Computed values

Crystal	Space group	System	Method	Remark	Result	measured
orthorhombic InGaN2(100) [wurtzite (11-20)] grown on tetragonal BaTiO3(100)	-	-	r2SCAN+rVV10	-	W_sep 2.70 J/m2; minimum interfacial distance 1.99 Å; interface dipole (ID) -0.673 eV	-
Sc3ZrSb4	Cmmm	-	r2SCAN+rVV10	-	Sc 3d PDOS at EF (states/eV/Sc atom) 0.36; Zr 4d PDOS at EF (states/eV/Zr atom) 0.81; Sb 5s PDOS at EF (states/eV/Sb atom) 0.003; Sb 5p PDOS at EF (states/eV/Sb atom) 0.093	-
Ge(SeO3)2	Pa-3	O_i center, at the allowed chemical potentials that minimize its formation energy	r2SCAN with HSE06 band edges	-	ΔHf (EF = E_VBM + Eg/2) 3.11 eV	-
SrIr3Ga2	P6/mmm	+3.38% [1-100]/[11-20] shear strain	SG4	-	calculated band gap Eg 0.00 eV	-
LaCu9Si4	I4/mcm	-	r2SCAN	-	N(EF) 0.20 per eV per atom	-
Ca2CuGe2	C2/m	-	r2SCAN	-	E_form of the lowest-energy stoichiometric antisite pair 0.74 eV	-
B20 PdGa	-	-	revTPSS	-	formation energy per atom -0.73 eV per atom	formation enthalpy = -143.2 kJ/mol, or -0.7421 eV/atom (powder, direct synthesis calorimetry)
Li2SrSiO4	Ama2	-	r2SCAN+U ΔSCF, scaled to measurement	-	estimated E_abs (Ce³⁺, lowest 4f→5d) 3.41 eV	-
Ba2PtCu	R3m	-	r2SCAN+rVV10	-	layer strain upon isolation from the bulk 0.4 %; repeat distance per layer in the bulk 8.32 Å; shortest interlayer contact 5.00 Å	-
Zn2SnSiN4	Pmn21	-	r2SCAN	signs depend on the cell's orientation	optical-phonon contribution to the Pockels tensor element r13 -0.63 pm/V; optical-phonon contribution to the Pockels tensor element r23 -0.58 pm/V; optical-phonon contribution to the Pockels tensor element r42 -0.24 pm/V; optical-phonon contribution to the Pockels tensor element r51 -0.17 pm/V; optical-phonon contribution to the Pockels tensor element r33 0.60 pm/V	-
Ba2ZnF6	I4/mmm	-2% biaxial strain in the (110) plane	r2SCAN	-	volume per atom 14.8 A^3/atom	-
HoPdZn	P-62m	-	r2SCAN	without LO-TO splitting	ω_max(Γ) 175 1/cm	-
GaCrF6	P312	temperature: 300	HSE06	-	fractional four-phonon scattering rate Γ4/Γ_tot of heat-carrying phonons at 300 K from the HSE06 Boltzmann transport equation (BTE) 5.7 %; mean free path above which phonons carry half of the heat at 300 K (Boltzmann transport, HSE06) 50.4 nm	-
Ni4Au2Ag3	C2/m	with the lattice vectors of Pd4Au2Ag3	PBEsol+DMFT	-	maximum long-time d-shell magnetic moment in the paramagnetic phase 0.644 μ_B; largest unscreened (instantaneous) d-shell local moment 1.027 μ_B; quasiparticle mass renormalisation 4.380	-
ScSbO4	I41md	-	r2SCAN shifted to the HSE06 gap	-	n(0) 1.98; high-frequency dielectric constant 3.90; n(589 nm) 2.02; static electronic birefringence 0.089; Δn(589 nm) 0.091; νd 33	-
CuIn5Te8	P-42m	at 300 K	r2SCAN+rVV10	-	median mean free path of heat-carrying phonons 49 nm; median heat-carrier speed 1.4 km/s; median lifetime of heat-carrying phonons 31 ps	-